DFT results

| Compound | Symmetry | Case | Functional | Result | experiment |
|---|---|---|---|---|---|
| cubic TaC | - | at a pressure of 15 GPa | DFT-PBEsol | lattice constant a 4.381 Å; density ρ 15.24 g/cm^3; mean nearest-neighbour (NN) spacing 2.191 Å; minimum first-shell coordination distance d_min of Ta 2.191 Å; largest Ta–ligand distance in the first coordination shell 2.191 Å; ΔV/V -3.931 % | TaC (Fm-3m) at ambient pressure: density = 14.48 g/cm³ (theoretical (fully dense)); TaC (rock salt, Fm-3m) at ambient pressure: a = 4.445 Å |
| L10 PtZn | P4/mmm | - | DFT-PBEsol | lattice constant a 2.838 Å; c 3.474 Å; density ρ 15.46 g/cm^3; mean nearest-neighbour (NN) spacing 2.654 Å; minimum first-shell coordination distance d_min of Zn 2.654 Å; largest Zn–ligand distance in the first coordination shell 2.838 Å | a = 2.864, c = 3.51 Å (diffraction) |
| WMo3S5Se3 | No. 8 | under biaxial strain of +0.75% in the (100) plane | PBE+D3(BJ) | lattice constant a 25.25 Å; unit-cell edge length b 3.222 Å; c 5.577 Å; density ρ 6.520 g/cm^3; mean nearest-neighbour (NN) spacing 2.437 Å; minimum first-shell coordination distance d_min of S 2.402 Å | - |
| GeSe | - | two-dimensional crystal | DFT-PBE | lattice constant a 3.978 Å; unit-cell edge length b 4.243 Å; mean nearest-neighbour (NN) spacing 2.539 Å; thickness between the outermost atoms 2.617 Å; minimum first-shell coordination distance d_min of Se 2.539 Å; largest Se–ligand distance in the first coordination shell 2.666 Å | - |
| Ge3Si | No. 115 | - | DFT-PBEsol | lattice constant a 3.977 Å; c 5.609 Å; density ρ 4.604 g/cm^3; mean nearest-neighbour (NN) spacing 2.424 Å; minimum first-shell coordination distance d_min of Si 2.415 Å; largest Si–ligand distance in the first coordination shell 2.415 Å | - |
| Hf2TiIrSi4 | No. 6 | Zr replacing Hf (site 1 of 2), x_Zr = 25% | DFT (r2SCAN) | lattice constant a 5.032 Å; unit-cell edge length b 3.781 Å; c 6.598 Å; average nearest-neighbor distance at the 7-coordinate dopant site 2.667 Å; ΔV_atom/V_atom 0.553 % | - |
| Ti2CuAl | No. 123 | - | DFT-PBEsol | lattice constant a 2.782 Å; c 15.24 Å | - |
| KLiSe | No. 129 | - | DFT-PBEsol | lattice constant a 4.458 Å; c 7.187 Å; density ρ 2.907 g/cm^3; mean nearest-neighbour (NN) spacing 2.855 Å; minimum first-shell coordination distance d_min of K 3.303 Å; largest K–ligand distance in the first coordination shell 3.351 Å | a = 4.517, c = 7.241 Å (Guinier X-ray powder diffraction) |